Simulation summary

In3SeF7, Cl_{F} (site 1 of 3) in a sheet, 1/21 substitution by DFT-PBEsol -> theoretical widest DOS gap near the Fermi level E_F 3.152 eV, theoretical energy of the lowest unoccupied state relative to the highest occupied state 3.152 eV
monoclinic Li4Ca3Si2N6 (space group C2/m), O_{N} (4-fold site), 1/12 substitution by DFT-HSE06 -> theoretical widest DOS gap near the Fermi level E_F 3.374 eV, theoretical energy of the lowest unoccupied state relative to the highest occupied state 0.000 eV
triclinic FePO4 (iron phosphate) (space group P-1), V_{O}^× (site 1 of 4), supercell of 36 atoms by PBE0 -> theoretical widest DOS gap near the Fermi level E_F 3.356 eV, theoretical energy of the lowest unoccupied state relative to the highest occupied state 3.356 eV, net spin magnetisation per cell 0.000 μB, largest atomic spin magnetic moment 4.113 μB
cubic Sr6ZrO8 (space group Fm-3m), P_{O} (6-fold site), 12.5% P doping by DD-RSH-CAM -> theoretical widest DOS gap near the Fermi level E_F 2.520 eV, net spin magnetisation per cell 1 μB, largest atomic spin magnetic moment 0.360 μB
alpha-As2Te3 (space group C2/m) by r2SCAN+rVV10 -> theoretical widest DOS gap near the Fermi level E_F 0.590 eV, theoretical energy of the lowest unoccupied state relative to the highest occupied state 0.590 eV; vs lab value: band gap 1.0 eV (monoclinic, 0 K)
rhombohedral Sb2Se2Te (space group R3m), Si_{Se} (6-fold site), 1/14 substitution by MS-B86bl -> theoretical widest DOS gap near the Fermi level E_F 0.364 eV, theoretical energy of the lowest unoccupied state relative to the highest occupied state 0.000 eV
Al6P3As2Sb (space group Cm) by BLYP -> theoretical widest DOS gap near the Fermi level E_F 1.097 eV, theoretical energy of the lowest unoccupied state relative to the highest occupied state 1.097 eV
orthorhombic ordered AlP0.5As0.5 (space group C222), Si_{As} (site 1 of 2), 1/12 substitution by DFT-PBEsol -> theoretical widest DOS gap near the Fermi level E_F 1.110 eV, theoretical energy of the lowest unoccupied state relative to the highest occupied state 0.000 eV
orthorhombic SrZrO3 (strontium zirconate) (space group Pnma), Mo_{Zr}, 25% Mo doping by DD-RSH-CAM (remark: doubtful) -> theoretical widest DOS gap near the Fermi level E_F 2.672 eV
stannite-type copper zinc germanium sulfide, O_{S}, 1/16 substitution by DFT-HSE06 -> theoretical widest DOS gap near the Fermi level E_F 1.478 eV, theoretical energy of the lowest unoccupied state relative to the highest occupied state 1.478 eV; vs lab value: undoped Cu2ZnGeS4 (stannite, I-42m): band gap 2.25 eV (300 K, direct)
trigonal Ba5Ta4O15 (space group P-3m1), Hf_{Ba} (site 1 of 3), 1/5 substitution by r2SCAN-L -> theoretical widest DOS gap near the Fermi level E_F 2.735 eV, theoretical energy of the lowest unoccupied state relative to the highest occupied state 0.000 eV; vs lab value: undoped Ba5Ta4O15 (P-3m1): band gap 3.98 eV (powder, UV-vis diffuse reflectance)
monoclinic Na2GeS3 (space group P21/c), Ga_{Ge}, 12.5% Ga doping by r2SCANh -> theoretical widest DOS gap near the Fermi level E_F 3.063 eV, theoretical energy of the lowest unoccupied state relative to the highest occupied state 0.526 eV, net spin magnetisation per cell 1 μB, largest atomic spin magnetic moment 0.452 μB
trigonal Th2N2S (space group P-3m1), As_{S}, 1/6 substitution by DD-RSH-CAM (remark: doubtful: the run may have ended in a false, metastable or unconverged electronic or spin state) -> theoretical widest DOS gap near the Fermi level E_F 2.017 eV, theoretical energy of the lowest unoccupied state relative to the highest occupied state 0.000 eV, largest atomic spin magnetic moment 0.164 μB
orthorhombic NaScP2S6 (space group Fdd2) by DFT-PBEsol -> theoretical widest DOS gap near the Fermi level E_F 2.579 eV, theoretical energy of the lowest unoccupied state relative to the highest occupied state 2.579 eV
cubic perovskite strontium titanate, Pd_{Ti}, 1/8 substitution by WC -> theoretical widest DOS gap near the Fermi level E_F 0.902 eV, theoretical energy of the lowest unoccupied state relative to the highest occupied state 0.902 eV; vs lab value: undoped SrTiO3 (perovskite, Pm-3m): band gap 3.3 eV
NaCl-type gallium nitride by AM05 -> theoretical widest DOS gap near the Fermi level E_F 0.632 eV, theoretical energy of the lowest unoccupied state relative to the highest occupied state 0.632 eV; vs lab value: GaN (wurtzite, P63mc): band gap 3.39 eV (298 K)
monoclinic AgZnInSe3 (space group Cm), Ga_{In}, 1/6 substitution by DFT-HSE06 -> theoretical widest DOS gap near the Fermi level E_F 0.966 eV, theoretical energy of the lowest unoccupied state relative to the highest occupied state 0.966 eV
4H-tin disulfide by DFT-HSE06 -> theoretical widest DOS gap near the Fermi level E_F 2.182 eV, theoretical energy of the lowest unoccupied state relative to the highest occupied state 2.182 eV; vs lab value: band gap 2.22 eV (4-layer polytype, optical absorption)
hexagonal CuCNS (space group P63mc) by HISS -> theoretical widest DOS gap near the Fermi level E_F 4.031 eV, theoretical energy of the lowest unoccupied state relative to the highest occupied state 4.031 eV; vs lab value: band gap 3.6 eV
monoclinic MgHg2Te3 (space group Cm), Se_{Te} (next to 2 Hg and 2 Mg), 1/18 substitution by evGW@r2SCAN -> theoretical widest DOS gap near the Fermi level E_F 1.034 eV, theoretical energy of the lowest unoccupied state relative to the highest occupied state 1.034 eV
trigonal Rb2LiAlH6 (space group P-3m1), F_{i}^×, supercell of 60 atoms by DFT-HSE06 -> theoretical widest DOS gap near the Fermi level E_F 2.443 eV, theoretical energy of the lowest unoccupied state relative to the highest occupied state 1.006 eV, net spin magnetisation per cell 1 μB, largest atomic spin magnetic moment 0.082 μB
In3GaSe4 (space group R3m), Te substituting for Se (site 3 of 4), 1 in 16 by HSE06+D3(BJ) -> theoretical widest DOS gap near the Fermi level E_F 1.140 eV, theoretical energy of the lowest unoccupied state relative to the highest occupied state 1.140 eV
monoclinic CaGe2O5, Cu_{Ca}, 1/4 substitution by DFT-HSE06 (remark: doubtful) -> theoretical widest DOS gap near the Fermi level E_F 3.525 eV
spinel zinc gallate by TASK -> theoretical widest DOS gap near the Fermi level E_F 4.322 eV, theoretical energy of the lowest unoccupied state relative to the highest occupied state 4.322 eV
orthorhombic BaHgSe2 (space group Pmc21) by GW (G₀W₀@PBE) -> theoretical widest DOS gap near the Fermi level E_F 1.705 eV, theoretical energy of the lowest unoccupied state relative to the highest occupied state 1.705 eV; vs lab value: band gap 1.56 eV (optical diffuse reflectance spectroscopy)
rhombohedral ZnCr2SnO6 (space group R3), Cr_{Sn}^×, supercell of 40 atoms by DFT-r2SCAN (remark: doubtful) -> theoretical widest DOS gap near the Fermi level E_F 1.818 eV
rhombohedral Rb3Na2AuSb2 (space group R-3m), Bi_{Sb}, 1/8 substitution by mBEEF -> theoretical widest DOS gap near the Fermi level E_F 1.125 eV, theoretical energy of the lowest unoccupied state relative to the highest occupied state 1.125 eV
orthorhombic Ca2SnO4 (calcium orthostannate) (space group Pbam) by HISS -> theoretical widest DOS gap near the Fermi level E_F 5.374 eV, theoretical energy of the lowest unoccupied state relative to the highest occupied state 5.374 eV; vs lab value: band gap 5.05 eV
K2WO3S (space group C2/m), neutral O vacancy (2-fold site), 28-atom cell by DFT-PBEsol (remark: doubtful) -> theoretical widest DOS gap near the Fermi level E_F 1.544 eV
tetragonal ordered In0.5Al0.5Sb (space group P-4m2), V_{In}^×, supercell of 32 atoms by DFT-r2SCAN -> theoretical widest DOS gap near the Fermi level E_F 0.812 eV, theoretical energy of the lowest unoccupied state relative to the highest occupied state 0.000 eV
tetragonal K2LiScCl6 (space group I4/m), Cs_{K}, 1/10 substitution by RS-DDH -> theoretical widest DOS gap near the Fermi level E_F 7.050 eV, theoretical energy of the lowest unoccupied state relative to the highest occupied state 7.050 eV
rhombohedral MgBe2Zn2S5 (space group R3m), Ga_{Zn} (site 2 of 2), 1/6 substitution by DFT-HSE06 -> theoretical widest DOS gap near the Fermi level E_F 2.667 eV, theoretical energy of the lowest unoccupied state relative to the highest occupied state 0.581 eV, net spin magnetisation per cell 0.999 μB, largest atomic spin magnetic moment 0.301 μB